Task: estimate the r2SCAN+D4 result for triclinic chlorine monoxide (No. 2).
Answer: net magnetic moment 0.0 μB per atom

Q: What does HSE give for Sr(HF)2(HF2)F (Pcca)?
A: The calculated band gap is 9.8 eV.

Task: estimate the PBE+D3(BJ) result for a nanosheet of monoclinic ZrHf₂Se₅Te (No. 8) (1 monolayer).
Answer: cleavage energy 0.4 J/m²

Q: What does r2SCAN+rVV10 give for cubic AlLa₃SrTe₃ (No. 221)?
A: The volume is 34 Å³ per atom.

Q: What does revTPSS give for WP (P-6m2)?
A: The volume is 14 Å³ per atom.
In the lab, WP (Pnma) shows a volume of 14.39 Å³/atom (diffraction).

Q: What does PET-OMAD-S (machine-learned potential) give for B2Te5 (I4/m)?
A: The formation energy is 0.2 eV per atom.

Task: estimate the r2SCAN+rVV10 result for rhombohedral CoSnB₂O₆ (No. 148).
Answer: bulk modulus 177 GPa

Task: estimate the r²SCAN result for rhombohedral HfNaON (No. 166).
Answer: density 7.67 g/cm³ and cohesive energy 5.98 eV/atom

Q: What does GGA-PBE give for rock-salt ScAs (Fm-3m)?
A: The Poisson's ratio (Hill average) is 0.240, the longitudinal speed of sound in a polycrystal is 5.727 km/s, the transverse speed of sound in a polycrystal is 3.351 km/s and the elastic Debye temperature is 403.5 K.

Q: What does r2SCAN+U give for cubic Cr₄Pt₃CeO₁₂ (No. 204)?
A: The density is 8.95 g/cm³, the energy above competing phases is 77 meV/atom and the states at Fermi level is 0.25 per eV per atom.

Q: What does a calculation of effective masses (r2SCAN on HSE06's structure, without spin-orbit coupling) give for cubic TlCs₂SbCl₆ (No. 225)?
A: The mean hole mass is 0.22 mₑ, the density-of-states mass of the electrons is 1.173 mₑ, the electron mass in the lightest direction is 0.383 mₑ, the electron mass in the heaviest direction is 0.383 mₑ, the electrons' distance to the next band at their edge is 0.00 eV and the density-of-states mass of the holes is 0.209 mₑ.

Q: What does r2SCAN+U give for orthorhombic Mn₂Sr₂O₅ (No. 42)?
A: The density is 5.20 g/cm³ and the energy above competing phases is 117 meV/atom.

Task: estimate the PBEsol, with polar phonons by Feynman's polaron result for monoclinic BiLiNa₂O₄ (No. 10).
Answer: mass of the electrons' large polaron 0.516 mₑ

Task: estimate the GGA-PBEsol result for monoclinic hafnium titanate (No. 11) ([010] axis strained uniaxially by +1.2%).
Answer: lattice constant a 5.604 Å, lattice constant b 3.379 Å, lattice constant c 7.159 Å, density 7.585 g/cm³, mean distance to the nearest neighbour 1.966 Å and shortest distance from Hf to its first shell of neighbours 2.029 Å
Experiment gives unstrained HfTiO4 (Pbcn) a density of 7.21 g/cm³.

Task: estimate the SevenNet-0 (machine-learned potential) result for BeMoO4 (I-4) (remark: without LO-TO splitting).
Answer: highest zone-center phonon frequency 979 cm⁻¹

Task: estimate the r²SCAN result for CuNb2O6 (P21/c) (remark: the magnetic order is undecided).
Answer: largest atomic moment 0.69 μB, magnetisation 0.00 T and lead of parallel spins over the best other order 0.0 meV per magnetic atom

Q: What does r2SCAN+rVV10 give for cubic Ca₃CTe (No. 221)?
A: The formation energy is -0.7 eV per atom.

Task: estimate the r2SCAN, of the electrons alone, at long wavelengths result for FrTaB2O6 (Pmn21).
Answer: refractive index 1.816 and birefringence 0.020

Q: What does DFT-LDA give for K2AgTaS4 (Fddd)?
A: The calculated band gap is 2.4 eV.

Q: What does r²SCAN give for AlB2-type BaGa2 (P6/mmm)?
A: The density is 5.31 g/cm³, the energy above competing phases is -53 meV/atom, the cohesive energy is 3.15 eV/atom and the states at Fermi level is 0.61 per eV per atom.

Q: What does r²SCAN give for rhombohedral RbO₃F (No. 160) (remark: doubtful)?
A: The mean distance to the nearest neighbour is 1.877 Å, the lattice constant c is 10.72 Å and the mean distance from the F site to its 3 nearest neighbours is 2.370 Å.

Q: What does r2SCAN+U+rVV10 give for Fe3Si4O10Cl2 (P-1)?
A: The exfoliation energy is 17.0 meV/Å² and the exfoliation energy without the dispersion term is 2.9 meV/Å².

Task: estimate the r²SCAN result for cubic AgSe₂ (No. 205).
Answer: net magnetic moment 0.0 μB per atom

Q: What does r²SCAN give for monoclinic SnRb (No. 15)?
A: The volume is 44 Å³ per atom.
As measured, SnRb (I41/acd) has a volume of 41.50 Å³/atom (295 K, diffraction).

Task: estimate the r2SCAN+U result for monoclinic Fe₃KO₆ (No. 12).
Answer: density 3.48 g/cm³ and energy above competing phases 100 meV/atom

Task: estimate the GGA-PBE result for MgPt4Al4 (P4/m).
Answer: density 9.94 g/cm³, energy above competing phases 70 meV/atom, cohesive energy 5.06 eV/atom and states at Fermi level 0.28 per eV per atom

Q: What does r2SCAN+rVV10 give for cubic thallium fluoride (No. 216) (remark: without LO-TO splitting)?
A: The highest zone-center phonon frequency is 165 cm⁻¹.

Q: What does r²SCAN give for trigonal Ga₃Pt₂ (No. 164) (same cell size and shape as Pt₂Al₃)?
A: The resistivity times mean free path, ρλ (along c) is 25.05 10⁻¹⁶ Ω m².

Task: estimate the GGA-PBEsol result for orthorhombic AuLu (No. 63).
Answer: phonon-limited resistivity at 300 K along the best direction 20.59 μΩ cm, ratio of the highest to the lowest resistivity by direction 1.40, phonon-limited resistivity at 77 K by Ziman's formula 5.04 μΩ cm, rise of the phonon-limited resistivity with temperature at 300 K 0.342 % per K, Drude lifetime of the electrons at 300 K 11.2 fs and plasma energy in PBEsol 4.34 eV

Q: What does GGA-PBEsol give for AlB2-type TiB2 (P6/mmm) (at 7.5 GPa)?
A: The density of states within about 0.2 eV of the Fermi level is 0.122 states/eV per atom, the shear modulus (Hill average) is 289.0 GPa, the Young's modulus (Hill average) is 653.1 GPa, the elastic constant C11 is 727.9 GPa, the elastic constant C12 is 85.28 GPa and the elastic constant C13 is 131.0 GPa.
Experiment gives TiB2 (P6/mmm) at ambient pressure a shear modulus of 241 GPa (ceramic, ultrasonic velocity), a Young's modulus of 510 GPa (fibre), a C11 of 654.4 GPa (single crystal, 300 K), a C12 of 48 GPa (single crystal, dynamic resonance) and a C13 of 93 GPa (single crystal, dynamic resonance).

Task: estimate the PBE0@PBE result for Na2O (Fm-3m) (at 2.5 GPa).
Answer: calculated smallest direct gap 4.399 eV

Q: What does r²SCAN give for a neutral Hf-site vacancy (V(Hf)) in trigonal hafnium ditelluride (No. 164) (in the hafnium-rich limit, using a cell of 27 atoms) (remark: doubtful: it includes the strain energy of another functional's geometry)?
A: The formation energy is 4.4 eV.